Calculated properties

* CaKClBr2 (Cmcm): DFT-LDA K_0 28 GPa
* SnHgCs2S4 (P21/c): r2SCAN+rVV10 K_0 15 GPa
* YCu (Pm-3m): r2SCAN+D4 E_form -0.20 eV/atom [expt.: formation enthalpy = -39 kJ/mol]
* BiLaS3 (P21/m): r2SCAN+rVV10 ΔE_hull 0.0 meV atom⁻¹, E_coh 4.71 eV/atom, theoretical density 5.96 g/cc, ΔH_f (incl. SOC) -1.440 eV/atom
* wurtzite ZnTe (P63mc), +1.2% biaxial strain in the (0001) plane: HSE calculated energy band gap 2.21 eV [expt.: ZnTe (P63mc): band gap = 2.3 eV (nanostructure, micro-photoluminescence of single nanowires at room temperature)]
* alpha-tin (Fd-3m), at a pressure of 0.5 GPa: MS-B86bl density of states N(E) averaged over approximately E_F ± 0.2 eV 0.062 states/eV per atom
* AgCu3Ba2Sb4 (P-4m2): r2SCAN+rVV10 K_0 65 GPa
* Heusler MgNi2In (Fm-3m): r²SCAN lowest ω_opt(Γ) (< 0 if imaginary) 138.8 1/cm
* YSc5Zn6 (Immm): r²SCAN interband part of Im ε(ω) at a photon energy of 0.5 eV 16, interband part of Im ε(ω) at a photon energy of 0.75 eV 5.0, interband part of Im ε(ω) at a photon energy of 1 eV 6.1, interband part of Im ε(ω) at a photon energy of 1.25 eV 19, interband part of Im ε(ω) at a photon energy of 1.5 eV 21, interband part of Im ε(ω) at a photon energy of 2 eV 17
* CuNi7 (Fm-3m): r²SCAN volume per atom 10.6 Å³ per atom
* ErLiGe (P-62m): r²SCAN Er 5d PDOS at E_F (states/eV/Er atom) 0.064, Ge 4s PDOS at E_F (states/eV/Ge atom) 0.001, Ge 4p PDOS at E_F (states/eV/Ge atom) 0.058
* Pb2AlLiO6 (R3), neutral native oxygen interstitial (O_i), 40-atom cell, μ_i = μ_i(pure element): GGA-PBEsol energy of formation 1.56 eV
* LaKGeS4 (P21), positive charge carriers (holes): r2SCAN+SOC Seebeck coefficient (1e+18 cm⁻³ doping, 900 K) 681 μV K⁻¹, Seebeck coefficient (1e+19 cm⁻³ doping, 900 K) 483 μV K⁻¹, Seebeck coefficient (1e+20 cm⁻³ doping, 900 K) 285 μV K⁻¹, Seebeck coefficient (1e+21 cm⁻³ doping, 900 K) 98 μV K⁻¹
* sodium permanganate (NaMnO4) (P21/c): r²SCAN ΔE_hull 62 meV atom⁻¹, E_coh 4.10 eV/atom, theoretical density 2.81 g/cc
* rubidium selenate (Rb2SeO4) (Pnma): r²SCAN per-atom electron population of the occupied Rb(4p) states 6.0, centroid of the occupied Rb 4p PDOS (E_VBM = 0) -8.27 eV, per-atom electron population of the occupied Se(4p) states 1.4, centroid of the occupied Se 4p PDOS (E_VBM = 0) -4.68 eV, per-atom electron population of the occupied O(2p) states 5.0, centroid of the occupied O 2p PDOS (E_VBM = 0) -1.63 eV
* Sc2CaSiN4 (Cmcm): r²SCAN c-axis hole effective mass 0.56 m0, hole eff. mass (b direction) 0.59 m0, hole effective mass along a 1.6 m0
* GaDy3S6(110) (Cmc21), S termination above Dy: r²SCAN change in distance of the outermost S atoms from the slab midplane on relaxation -0.05 angstrom
* SnGe3 (P-4m2), biaxially strained by +1% in the (001) plane, cell otherwise fixed: TPSS calculated energy band gap 0.00 eV
* AgTaSc2 (P4/mmm): r²SCAN absolute value of eQV_zz/h at the tantalum nucleus 606 MHz, highest-frequency Ta NQR line 130 MHz, principal component of the electric field gradient at the silver site -1.54 ×10²¹ V/m², EFG asymmetry parameter η at the Ag site 0.00
* GaNb4C2S (P-6m2): r²SCAN per-atom electron population of the occupied C(2p) states 3.2, barycentre of the filled part of the C 2p band referenced to the Fermi energy -4.91 eV, per-atom electron population of the occupied S(3p) states 4.5, barycentre of the filled part of the S 3p band referenced to the Fermi energy -5.90 eV
* EuZn2Ge2 (I4/mmm): HSE density of states N(E) averaged over approximately E_F ± 0.4 eV 0.264 states/eV per atom, spin polarization near E_F 18.78 %, highest spin moment of any atom 6.978 μB
* Al2USi (P4/mmm): r²SCAN principal component of the electric field gradient at the aluminum site 2.69 ×10²¹ V/m², EFG asymmetry parameter η at the Al site 0.72, absolute value of eQV_zz/h at the aluminum nucleus 9.54 MHz, highest-frequency Al NQR line 2.64 MHz, principal component of the electric field gradient at the silicon site 5.62 ×10²¹ V/m², EFG asymmetry parameter η at the Si site 0.00
* Pd4CoFeSi10 (C2/m): HSE magnetization M 0.20 μB/atom
* chopinite magnesium phosphate (P21/c), calculated at 600 K: r²SCAN lattice thermal conductivity κ_L of an individual 100 nm crystallite along the a axis 2.8 W/m-K, grain-interior phonon thermal conductivity parallel to b at 100 nm grain size 4.0 W/m-K, intragranular κ_lat along the c axis (grain size 100 nm) 3.1 W/m-K
* Sm2Tc2O7 (Fd-3m): r²SCAN principal component of the electric field gradient at the technetium site 6.84 ×10²¹ V/m², EFG asymmetry parameter η at the Tc site 0.06, absolute value of eQV_zz/h at the technetium nucleus 21.3 MHz, highest-frequency Tc NQR line 3.55 MHz
* elpasolite TbNaCs2Cl6, free carriers (electrons): HSE Seebeck coefficient (1e+18 cm⁻³ doping, 600 K) -741 μV K⁻¹, Seebeck coefficient (1e+19 cm⁻³ doping, 600 K) -543 μV K⁻¹, Seebeck coefficient (1e+20 cm⁻³ doping, 600 K) -346 μV K⁻¹, Seebeck coefficient (1e+21 cm⁻³ doping, 600 K) -162 μV K⁻¹
* brannerite-type magnesium metavanadate (C2/m): r2SCAN+rVV10 absolute value of eQV_zz/h at the vanadium nucleus 5.55 MHz, highest-frequency V NQR line 1.18 MHz
* Ca3MnP3 (Imm2): r²SCAN ħω_p 2.06 eV, √⟨v_F²⟩ 3.88 ×10⁵ m/s, ρλ 46.8 ×10⁻¹⁶ Ω m², plasma frequency along the direction where it is lowest 0.90 eV, maximum Drude plasma frequency 3.02 eV, ρ × λ (best axis) 23.1 ×10⁻¹⁶ Ω m²
* Zr4TeSe (C2/m): SevenNet-0 (machine-learned potential) θ_D^el 241.7 K
* ZnBiO2Cl(100) (P4mm): r²SCAN γ_surf 0.62 J/m2
* AgCuSe2O8 (P-1): r²SCAN stiffness matrix element C44 35.8 GPa, stiffness matrix element C55 36.3 GPa, stiffness matrix element C66 26.3 GPa, stiffness matrix element C14 2.9 GPa, stiffness matrix element C15 25.1 GPa, stiffness matrix element C16 11.2 GPa
* K2Ge3Br8 (C2/m): r2SCAN+rVV10 ΔE_hull 41 meV atom⁻¹, E_coh 2.97 eV/atom, theoretical density 3.60 g/cc